DFT-r2SCAN gives Ti4Ir5Ga (P4/mmm) a 3d-projected local density of states at the Fermi level per eV per titanium atom of 1.16, a 5d-projected local density of states at the Fermi level per eV per iridium atom of 0.34, a 4s-projected local density of states at the Fermi level per eV per gallium atom of 0.035 and a 4p-projected local density of states at the Fermi level per eV per gallium atom of 0.075.
DFT-r2SCAN gives HoPdTl (P-62m, No. 189) a bulk modulus B of 95 GPa.
DFT-HSE06 gives SnGe4CSi2 (P1, No. 1) a calculated VBM–CBM gap of 0.47 eV.
rigid-ion Morse (force field) gives BaSnO3 (C2/c, No. 15) an average volume per atom of 16.8 A^3/atom. In the lab, BaSnO3 (Pm-3m) shows a volume of 13.87 Å³/atom (diffraction).
DFT-r2SCAN predicts that Ca3AgSi3 (C2/m, No. 12) has a ρλ product along the least favorable axis of 185 ×10⁻¹⁶ Ω m².
r2SCAN+rVV10 with HSE06 band edges predicts that F_S in P2S7 (P2_1/c, No. 14) (Wyck. 4e, frac. coords 0.45 0.1 0.62, defect's lowest-energy growth limit) has a defect formation energy of the +1 charge state for EF at the valence band edge of -0.16 eV, a defect formation energy of the 0 charge state for EF at the valence band edge of 1.60 eV and a defect formation energy of the -1 charge state for EF at the valence band edge of 3.12 eV.
DFT-r2SCAN predicts that amorphous Ta0.64Zr0.15Ba0.13Si0.08O2.19 (remark: a learned potential made the glass) has an εs of 16.0.
DFT-r2SCAN gives AlPS (Pnma, No. 62) a formation energy per atom of -0.74 eV/atom.